| Formula | Symmetry | System | measured | Theory | Remark | Result |
|---|---|---|---|---|---|---|
| Sc3Si5 in contact with Si (111), with segregated C | - | - | - | r2SCAN with HSE06 band edges | this method failed its lab check | Schottky barrier height for electrons 0.13 eV; Schottky barrier height for holes 0.99 eV |
| Ag1 F4 O2 Re1 | P-421m | - | - | r2SCAN+rVV10 | - | electron effective mass in the ab plane 11 mₑ |
| Ba1 Mg1 O8 V2 Zn1 | Iba2 | - | - | r2SCAN meta-GGA | - | bulk modulus 96 GPa |
| TiIrCoRu | F-43m | - | - | WC | - | density of states within about 0.2 eV of the Fermi energy 1.712 states/eV per atom; avg. Fermi velocity vF 1.858 10⁵ m/s; spin polarisation near the Fermi level -33.81 %; maximum local spin moment 1.577 Bohr magnetons |
| Al4 Ga4 La3 | Immm | - | - | r2SCAN meta-GGA | - | theoretical electronic band gap 0.00 eV |
| S8 Sn3 Ti1 | P3m1 | substitutional P impurity at the S site (site 6 of 8), 1 out of 24 | - | r2SCAN+D3(BJ) | doubtful: the moment doesn't fit the electron count, so bands are partly filled on this k-mesh | total magnetization of the cell 0.772 Bohr magnetons; maximum local spin moment 0.252 Bohr magnetons |
| SrAlSi2 | Pnma | - | - | r2SCAN meta-GGA | - | per-atom electron population of the occupied Al(3p) states 2.1; occupied Al 3p band center relative to the Fermi level -4.93 eV; per-atom electron population of the occupied Si(3p) states 3.2; occupied Si 3p band center relative to the Fermi level -3.39 eV |
| Al3 Pt2 Y2 | C2/m | - | - | r2SCAN meta-GGA | - | per-atom electron population of the occupied Y(4d) states 2.0; occupied Y 4d band center relative to the Fermi level -2.42 eV; per-atom electron population of the occupied Pt(5d) states 9.0; occupied Pt 5d band center relative to the Fermi level -4.08 eV; per-atom electron population of the occupied Al(3p) states 2.3; occupied Al 3p band center relative to the Fermi level -3.29 eV |
| SrSc2O4 | Pnma | O vacancy, site 4c at 0.07 0.25 0.57 | - | r2SCAN with HSE06 band edges | further charges may be stable | full width at half maximum of the emission band at 300 K for hole capture at charge +1 0.62 eV |
| Al5 C3 N1 | P63mc | - | Al5 C3 N1 (alloy, P63/mmc): band gap = 2.2 eV | HSE06 hybrid DFT | - | theoretical electronic band gap 1.62 eV |
| As1 La1 Ni1 Rh1 Sb1 | P4/nmm | - | - | r2SCAN meta-GGA | - | ratio of absorption cross-section to particle volume for a small sphere suspended in water at wavelengths of 400 to 700 nm 16 μm²/μm³; ratio of absorption cross-section to particle volume for a small sphere suspended in water at wavelengths of 700 to 1350 nm 6.2 μm²/μm³ |
| Ir1 Pt1 Sc2 | P4/mmm | - | - | r2SCAN meta-GGA | - | scandium 3d density of states at the Fermi energy per eV per scandium atom 0.30; iridium 5d density of states at the Fermi energy per eV per iridium atom 0.27; platinum 5d density of states at the Fermi energy per eV per platinum atom 0.24 |